rhombohedral Na$_2$CrO$_4$ (R$\bar{3}$, no. 148); DFT-PBEsol; average volume per atom 15.2 Å³ per atom [observed: Na2CrO4 (Cmcm): volume = 13.84 Å³/atom (diffraction)]